DFT results

crystal	space group	system	functional	remark	result	measured
MgZn2Se3	I-4m2	-	PET-OMAD-S (machine-learned potential)	-	elastic stiffness coefficient c44 28.29 GPa; Hill-averaged Poisson ratio 0.329; longitudinal sound speed in the polycrystalline material 4.295 km/s; speed of sound (shear waves, polycrystal) 2.170 km/s; θ_D from the mean sound velocity 252.5 K	-
PdCdF6	R-3	-	PET-OMAD-S (machine-learned potential)	-	elastic stiffness coefficient c44 29.68 GPa; Hill-averaged Poisson ratio 0.260; longitudinal sound speed in the polycrystalline material 3.145 km/s; speed of sound (shear waves, polycrystal) 1.791 km/s; θ_D from the mean sound velocity 247.7 K	-
BeSO4	I-4	-	PET-OMat-S (machine-learned potential)	-	elastic stiffness coefficient c44 45.52 GPa; Hill-averaged Poisson ratio 0.092; longitudinal sound speed in the polycrystalline material 6.006 km/s; speed of sound (shear waves, polycrystal) 4.027 km/s; θ_D from the mean sound velocity 567.2 K	-
Ta3Mo	P4/mmm	-	EAM (force field)	-	elastic stiffness coefficient c44 93.41 GPa; Hill-averaged Poisson ratio 0.335; longitudinal sound speed in the polycrystalline material 4.463 km/s; speed of sound (shear waves, polycrystal) 2.225 km/s; θ_D from the mean sound velocity 287.4 K	-
lonsdaleite Ge	-	-	DFT-PBEsol	-	elastic stiffness coefficient c44 37.61 GPa; Hill-averaged Poisson ratio 0.215; Vickers hardness H_V from an empirical formula 6.962 GPa; longitudinal sound speed in the polycrystalline material 4.897 km/s; speed of sound (shear waves, polycrystal) 2.952 km/s; θ_D from the mean sound velocity 342.7 K	Ge (Fd-3m): Poisson's ratio = 0.207 (isotropic average of measured elastic constants), microindentation hardness = 7.644 GPa, longitudinal speed of sound = 5400 m/s (low frequency), transverse speed of sound = 3.1 km/s (293 K); Ge (diamond, Fd-3m): Debye temperature = 370 K
TiMoN	I41md	-	PET-OMat-S (machine-learned potential)	-	elastic stiffness coefficient c44 70.75 GPa; Hill-averaged Poisson ratio 0.336; longitudinal sound speed in the polycrystalline material 6.555 km/s; speed of sound (shear waves, polycrystal) 3.262 km/s; θ_D from the mean sound velocity 471.1 K	-
Pb2CdS2Se	P-3m1	-	PET-OMAD-S (machine-learned potential)	-	elastic stiffness coefficient c44 32.47 GPa; Hill-averaged Poisson ratio 0.329; longitudinal sound speed in the polycrystalline material 3.435 km/s; speed of sound (shear waves, polycrystal) 1.733 km/s; θ_D from the mean sound velocity 199.6 K	-
ordered CdS0.5Te0.5	R3m	-	PET-OMAD-S (machine-learned potential)	-	elastic stiffness coefficient c44 9.30 GPa; Hill-averaged Poisson ratio 0.372; longitudinal sound speed in the polycrystalline material 3.442 km/s; speed of sound (shear waves, polycrystal) 1.556 km/s; θ_D from the mean sound velocity 169.5 K	-
Tc	Fm-3m	-	DFT-PBE	-	elastic stiffness coefficient c44 167.4 GPa; unscreened plasma energy averaged over polarisation directions 10.41 eV; ρ_0λ averaged over transport directions 3.487 10⁻¹⁶ Ω m²; Hill-averaged Poisson ratio 0.305; longitudinal sound speed in the polycrystalline material 6.536 km/s; speed of sound (shear waves, polycrystal) 3.460 km/s	Tc (hcp, P63/mmc): Poisson's ratio = 0.309 (polycrystal, 298 K), longitudinal speed of sound = 6220 m/s (polycrystal, 298 K), transverse speed of sound = 3270 m/s (polycrystal, 298 K)
AgNi2Sn	Fm-3m	-	DFT (LDA)	-	elastic stiffness coefficient c44 86.85 GPa; Hill-averaged Poisson ratio 0.402	-
Co2ZrSi2	I4/mmm	20 GPa	PET-OMAD-S (machine-learned potential)	-	elastic stiffness coefficient c44 150.3 GPa; Hill-averaged Poisson ratio 0.284; longitudinal sound speed in the polycrystalline material 7.832 km/s; speed of sound (shear waves, polycrystal) 4.303 km/s; θ_D from the mean sound velocity 623.5 K	-
PtOS	P3m1	-	rVV10	-	elastic stiffness coefficient c44 31.20 GPa	-
CdHg5Te6	P31m	-	DFT-PBEsol	-	elastic stiffness coefficient c44 11.38 GPa; Hill-averaged Poisson ratio 0.353; longitudinal sound speed in the polycrystalline material 2.809 km/s; speed of sound (shear waves, polycrystal) 1.339 km/s; θ_D from the mean sound velocity 137.6 K	-
Cu3Au-type Pt3In	-	-	WC	-	elastic stiffness coefficient c44 90.47 GPa; Hill-averaged Poisson ratio 0.353; longitudinal sound speed in the polycrystalline material 4.161 km/s; speed of sound (shear waves, polycrystal) 1.981 km/s; θ_D from the mean sound velocity 262.7 K	Debye temperature = 272 K (Cu3Au type, calorimetric, extrapolated to 0 K)
AgInTe2	I-42d	-	DFT-PBEsol	-	elastic stiffness coefficient c44 20.14 GPa; Hill-averaged Poisson ratio 0.354; longitudinal sound speed in the polycrystalline material 3.258 km/s; speed of sound (shear waves, polycrystal) 1.548 km/s; θ_D from the mean sound velocity 161.7 K	longitudinal speed of sound = 3.159 km/s (diamond-like, ceramic, ultrasonic resonance interference), transverse speed of sound = 1.516 km/s (diamond-like, ceramic, ultrasonic resonance interference), Debye temperature = 155.9 K (extrapolated to 0 K)
ZrSiC2	P3m1	-	PET-OMat-S (machine-learned potential)	-	elastic stiffness coefficient c44 39.36 GPa; Hill-averaged Poisson ratio 0.341; longitudinal sound speed in the polycrystalline material 7.353 km/s; speed of sound (shear waves, polycrystal) 3.615 km/s; θ_D from the mean sound velocity 506.5 K	-
Rh	Fm-3m	at 10 GPa	DFT-PBEsol	-	elastic stiffness coefficient c44 238.9 GPa; Hill-averaged Poisson ratio 0.264; longitudinal sound speed in the polycrystalline material 6.830 km/s; speed of sound (shear waves, polycrystal) 3.869 km/s; θ_D from the mean sound velocity 543.1 K	Rh (Fm-3m) at ambient pressure: C44 = 184.1 GPa (single crystal, 300 K), longitudinal speed of sound = 6 km/s (polycrystal), transverse speed of sound = 3.64 km/s, Debye temperature = 480 K (compiled low-temperature limit); Rh (fcc, Fm-3m) at ambient pressure: Poisson's ratio = 0.26
BaAgSb	P63/mmc	-	DFT-PBEsol	-	elastic stiffness coefficient c44 26.91 GPa; Hill-averaged Poisson ratio 0.243; longitudinal sound speed in the polycrystalline material 3.526 km/s; speed of sound (shear waves, polycrystal) 2.054 km/s; θ_D from the mean sound velocity 217.6 K	-
fluorite-type LaH2	Fm-3m	-	PBE+D3(BJ)	-	elastic stiffness coefficient c44 48.16 GPa; unscreened plasma energy averaged over polarisation directions 3.938 eV; ρ_0λ averaged over transport directions 16.83 10⁻¹⁶ Ω m²; Hill-averaged Poisson ratio 0.282; longitudinal sound speed in the polycrystalline material 4.541 km/s; speed of sound (shear waves, polycrystal) 2.501 km/s	LaH2 (Fm-3m): plasma energy = 3.88 eV (film, ellipsometry)
alpha-MoB2	-	10 GPa	PET-OMAD-S (machine-learned potential)	-	elastic stiffness coefficient c44 186.4 GPa; Hill-averaged Poisson ratio 0.242; longitudinal sound speed in the polycrystalline material 8.222 km/s; speed of sound (shear waves, polycrystal) 4.797 km/s; θ_D from the mean sound velocity 782.2 K	MoB2 (phase not stated) at ambient pressure: Debye temperature = 534 K (calorimetric, low temperature, acoustic modes only convention, low-temperature heat capacity)
TiAgAl2	P-6m2	-	PET-MAD-S 1.6 (machine-learned potential)	-	elastic stiffness coefficient c44 59.18 GPa; Hill-averaged Poisson ratio 0.272; longitudinal sound speed in the polycrystalline material 5.501 km/s; speed of sound (shear waves, polycrystal) 3.079 km/s; θ_D from the mean sound velocity 402.3 K	-
CsCl-type AuZn	-	-	DFT-PBEsol	-	elastic stiffness coefficient c44 57.89 GPa; Hill-averaged Poisson ratio 0.425	C44 = 66.6 GPa (single crystal, 0 K, resonant ultrasound spectroscopy)
WTiC	R3m	-	SevenNet-l3i5 (machine-learned potential)	doubtful: the cell is unstable against strain in DFT	elastic stiffness coefficient c44 53.38 GPa; Hill-averaged Poisson ratio 0.359; longitudinal sound speed in the polycrystalline material 5.343 km/s; speed of sound (shear waves, polycrystal) 2.506 km/s; θ_D from the mean sound velocity 360.6 K	-
SrCd2Sb2	P-3m1	-	PET-OMAD-S (machine-learned potential)	-	elastic stiffness coefficient c44 9.63 GPa; Hill-averaged Poisson ratio 0.326; longitudinal sound speed in the polycrystalline material 3.165 km/s; speed of sound (shear waves, polycrystal) 1.610 km/s; θ_D from the mean sound velocity 173.7 K	-
ordered Ta0.5Nb0.5C	P4/mmm	-	PET-OMAD-S (machine-learned potential)	-	elastic stiffness coefficient c44 100.3 GPa; Hill-averaged Poisson ratio 0.289; longitudinal sound speed in the polycrystalline material 6.525 km/s; speed of sound (shear waves, polycrystal) 3.556 km/s; θ_D from the mean sound velocity 531.3 K	-
ScNi2Ga	Fm-3m	-	DFT (LDA)	-	elastic stiffness coefficient c44 79.08 GPa; Hill-averaged Poisson ratio 0.343; longitudinal sound speed in the polycrystalline material 5.636 km/s; speed of sound (shear waves, polycrystal) 2.756 km/s; θ_D from the mean sound velocity 394.4 K	-
NbCo2Al	P4/mmm	-	SevenNet-0 (machine-learned potential)	-	elastic stiffness coefficient c44 46.88 GPa; Hill-averaged Poisson ratio 0.405; longitudinal sound speed in the polycrystalline material 6.139 km/s; speed of sound (shear waves, polycrystal) 2.458 km/s; θ_D from the mean sound velocity 351.5 K	-
NbRu3Al2	P-3m1	-	PET-OMAD-S (machine-learned potential)	-	elastic stiffness coefficient c44 107.9 GPa; Hill-averaged Poisson ratio 0.282; longitudinal sound speed in the polycrystalline material 6.403 km/s; speed of sound (shear waves, polycrystal) 3.530 km/s; θ_D from the mean sound velocity 486.6 K	-
ordered In0.5Al0.5P	P3m1	-	PET-OMAD-S (machine-learned potential)	-	elastic stiffness coefficient c44 28.78 GPa; Hill-averaged Poisson ratio 0.298; Vickers hardness H_V from an empirical formula 5.146 GPa; longitudinal sound speed in the polycrystalline material 5.654 km/s; speed of sound (shear waves, polycrystal) 3.033 km/s; θ_D from the mean sound velocity 355.5 K	-
β-LiPb	Pm-3m	-	DFT-PBEsol	-	elastic stiffness coefficient c44 17.25 GPa; Hill-averaged Poisson ratio 0.321; longitudinal sound speed in the polycrystalline material 2.612 km/s; speed of sound (shear waves, polycrystal) 1.342 km/s; θ_D from the mean sound velocity 160.6 K	-
In4As3Sb	I-42m	-	PET-OMAD-S (machine-learned potential)	-	elastic stiffness coefficient c44 33.16 GPa; Hill-averaged Poisson ratio 0.293; Vickers hardness H_V from an empirical formula 3.691 GPa; longitudinal sound speed in the polycrystalline material 3.852 km/s; speed of sound (shear waves, polycrystal) 2.085 km/s; θ_D from the mean sound velocity 223.6 K	-
HfTiTa2Nb2C6	P3m1	1 + 1 superlattice	PET-OMat-S (machine-learned potential)	-	elastic stiffness coefficient c44 201.2 GPa	-